| Compound | Space group | System | experiment | Method | Remark | Result |
|---|---|---|---|---|---|---|
| bcc V(100) slab | - | V termination above V | - | DFT-r2SCAN | - | isotropic part of the surface stress tensor (positive for tension) 1.7 N/m |
| Y4GeTe2Se | P2/m | - | - | r2SCAN+rVV10 | metallic, and in good metals electrons carry most of the heat | K/μ 1.60; vl 4.70 km s⁻¹; sound velocity vT (shear mode) 2.74 km s⁻¹; mean sound velocity vm 3.04 km s⁻¹; Debye temperature 303 K; theoretical minimum κL 0.63 W/m-K |
| Na₂S₆Sb₂Ti | No. 12 | - | - | DFT-HSE06 | - | calculated energy gap 1.04 eV |
| LaNiSi₂ | No. 166 | - | LaNiSi2 (Cmcm): Debye temperature 451 K (calorimetric, low-temperature heat capacity) | DFT-r2SCAN | metallic, and in good metals electrons carry most of the heat | carrier thermal conductivity at 300 K according to the Wiedemann–Franz law 38 W/m-K; K/μ 1.75; vl 5.96 km s⁻¹; sound velocity vT (shear mode) 3.40 km s⁻¹; mean sound velocity vm 3.77 km s⁻¹; Debye temperature 427 K; theoretical minimum κL 1.0 W/m-K |
| tetragonal AgGaS₂ | - | - | band gap 2.7 eV (chalcopyrite, 298 K) | DFT-HSE06 | - | calculated energy gap 2.23 eV |
| K3Li2CuF8 | P-3m1 | - | - | DFT-r2SCAN | - | energy above hull (E_hull) 74 meV/atom; cohesive energy 3.86 eV atom⁻¹; D_calc 2.94 g/cm3 |
| AuIr₂Y₃ | No. 123 | - | - | MACE-MPA-0 (machine-learned potential) | - | softest optical mode frequency at q = 0 (negative if unstable) 51.02 1/cm |
| LaMg₂N₄V | No. 31 | - | - | DFT-r2SCAN | - | minimum V–N interatomic distance 1.80 Å; minimum Mg–N interatomic distance 2.07 Å; minimum La–N interatomic distance 2.38 Å |
| AlBMnO₅ | No. 2 | - | - | r2SCAN+U | - | mean atomic volume 8.4 Å3/atom |
| AlBN₄Sc₂ | No. 6 | - | - | DFT-PBEsol | - | electron effective mass m* 1.18 m0 |
| α-CNb₂ | No. 62 | electron carriers | - | r2SCAN with spin–orbit coupling | The undoped crystal's own electrons and holes change the coefficient by 10 μV/K or more up to 10²¹ per cm³ at 300 K, up to 10²¹ at 600 K and up to 10²¹ at 900 K, and the second set's often at heavier doping and lower temperature too. Those values hang on the overlap, and on giving electrons and holes the same relaxation time. r2SCAN can close a real gap | maximum S²σ/τ at 300 K 9.4 ×10¹⁰ W/(m K² s); maximum S²σ/τ at 600 K 27 ×10¹⁰ W/(m K² s); maximum S²σ/τ at 900 K 37 ×10¹⁰ W/(m K² s) |
| Zr2Nb2Rh | I4/mmm | - | - | DFT-r2SCAN | - | temperature coefficient of resistivity at 300 K 0.36 % per K; electrical resistivity at 77 K 5.6 micro-ohm cm; 300 K resistivity of a 8 nm line along the most conductive of the three axes 36 micro-ohm cm; current-weighted carrier mean free path ℓ (300 K) 3.1 nm; Drude momentum relaxation time at 300 K 6.4 fs; carrier thermal conductivity at 300 K according to the Wiedemann–Franz law 21 W/m-K |
| O₂Si | No. 122 | v_O center, in the growth regime where the defect forms most readily | - | r2SCAN with HSE06 band edges | further charges may be stable | formation energy ΔEf with the Fermi level at the center of the bandgap 1.04 eV |
| Br₉K₃Mo₂(0001) slab | No. 176 | K termination above 3 Br | - | r2SCAN+U+rVV10 | - | surface relaxation Δz of the outer K atoms (relative to the slab center, outward positive) -0.67 Å |
| V4SiC3 | P63/mmc | (20-23) surface | - | DFT-r2SCAN | - | specific surface energy 2.15 J/m^2 |
| MnO₈SbV₂ | No. 65 | - | - | r2SCAN+U shifted to the HSE06 gap | - | calculated offset of the absorption onset above the band gap 0.25 eV; direct-transition absorption onset at α = 10 × 10⁴ cm⁻¹ 2.12 eV; α_dir(589 nm) 0.00 per μm; ideal solar conversion efficiency of a 0.5 micron thick PV cell without phonon-assisted absorption 17.4 % |
| Na₂CaP₂S₆·8H₂O(11-1) slab | No. 15 | S termination above NaPS | - | r2SCAN+rVV10 | - | energy of filled surface states above the top of the valence band 1.46 eV; E_CBM − ESS (lowest unoccupied surface state) 1.70 eV; isotropic part of the surface stress tensor (positive for tension) 0.3 N/m |
| CoPt6In | P4/mmm | - | - | DFT-r2SCAN | - | bulk elastic modulus 229 GPa |
| Cl₄Cs₂I₂Re | No. 139 | - | - | r2SCAN+rVV10 | - | maximum spin moment within an atomic sphere 1.82 μB |
| Ca₄N₄Si | No. 14 | - | - | r2SCAN shifted to the HSE06 gap | - | refractive index extrapolated to infinite wavelength 2.23; high-frequency dielectric constant 4.99; 589 nm refractive index 2.37; birefringence Δn at long wavelengths 0.068; Δn(589 nm) 0.101; direct-transition absorption onset at α = 1 × 10⁴ cm⁻¹ 2.84 eV |
| RhAsS | Pca21 | - | - | DFT-r2SCAN | - | ΔHf -0.74 eV atom⁻¹ |
| FeO₆Y₃ | No. 36 | - | - | DFT-HSE06 | - | calculated Eg (direct) 4.52 eV |
| La4AgGa3 | P4/mmm | - | - | DFT-r2SCAN | - | shear modulus of elasticity 22.7 GPa; modulus of elasticity in tension 59.8 GPa; Poisson ratio 0.32; D_calc 6.66 g/cm3; bulk modulus (K) 54.7 GPa; universal elastic anisotropy index 0.68 |
| Cl₄GaHg | No. 2 | - | - | r2SCAN+rVV10 | - | 5d orbital population per Hg atom (occupied states) 10; VBM-referenced center of mass of the occupied Hg 5d partial DOS -5.12 eV; 4s orbital population per Ga atom (occupied states) 0.9; VBM-referenced center of mass of the occupied Ga 4s partial DOS -8.32 eV; 4p orbital population per Ga atom (occupied states) 1.5; 3p orbital population per Cl atom (occupied states) 5.4 |